When hcp Cd in P63/mmc (at 2 GPa) is calculated with MS2, the volume is 21 Å^3/atom. In the lab, Cd (P63/mmc) at ambient pressure shows a volume of 21.59 Å³/atom (diffraction).
We ran rev-vdW-DF2 on a nanosheet of B₂CSe in R3m, no. 160 (2L) and found that its cleaving energy is 0.4 J m-2.
When a sheet of 3R-TaS2 in R3m (2 layers) is calculated with optB88-vdW, the cleaving energy is 0.5 J m-2.
When LaHg₂ in P6/mmm, no. 191 is calculated with MS2, the volume is 26 Å^3/atom. When it is measured, the volume is 25.83 Å³/atom (diffraction).
We ran WC on Ba₃PbSe₄ in Pm3̄m, no. 221 (remark: doubtful) and found that its hole conductivity effective mass (directional harmonic mean) is 0.223 mₑ.
We ran r²SCAN on Ba₃Cd in Cmcm, no. 63 and found that its computed energy gap is 0.0 eV.
When LiLuO₂ in R3̄m, no. 166 is calculated with HSE, the magnetic moment per atom is 0.0 μ_B/atom.
We ran DD-RSH-CAM with spin-orbit coupling on LiZnAs in P4/nmm, no. 129 and found that its computed DD-RSH-CAM minimum direct gap minus fundamental gap is 0.27 eV.
We ran r²SCAN on TaMnCo₂ in P4/mmm, no. 123 and found that its ρ is 11.06 g/cc, its formation energy ΔEcp relative to the most competing phases is 45 meV/atom, its cohesive energy per atom is 5.40 eV per atom and its DOS(EF) is 0.42 per eV per atom.
We ran GGA-PBEsol on YCo₄Ge₂ in P4₂/mnm, no. 136 and found that its modulus of rigidity is 88 GPa and its E is 226 GPa.
We ran r2SCAN+rVV10 on NiTe₄ in I4̄m2, no. 119 and found that its ρ is 5.90 g/cc, its formation energy ΔEcp relative to the most competing phases is 193 meV/atom, its cohesive energy per atom is 2.94 eV per atom and its DOS(EF) is 0.31 per eV per atom.
When rock-salt ZrC in Fm-3m is calculated with GGA-PBE (remark: without LO-TO splitting), the highest optical phonon frequency at Γ is 419 cm^-1. As measured, it has a zone-centre TO phonon of 13 THz (zone-centre optical mode, TO and LO not distinguished).
We ran r²SCAN on Li₂BeBrCl₃ in R3̄, no. 148 and found that its magnetic moment per atom is 0.0 μ_B/atom.
When GaBAs₂ in R3m, no. 160 ((0001) plane strained biaxially by +1.6%) is calculated with PET-OMat-S (machine-learned potential), the strain-induced change in total energy is 4.873 meV/atom and the mean in-plane stress σ∥ (positive = tensile) is 2.520 GPa.
When KCdTl in Imma, no. 74 is calculated with r²SCAN, the magnetic moment per atom is 0.0 μ_B/atom.
We ran band alignment in G0W0 (on r2SCAN's bands) on Be₂TeSe (112̄0) in R3m, no. 160 and found that its surface G0W0 ionization potential is 6.32 eV and its G0W0 electron affinity of the most stable surface is 3.22 eV.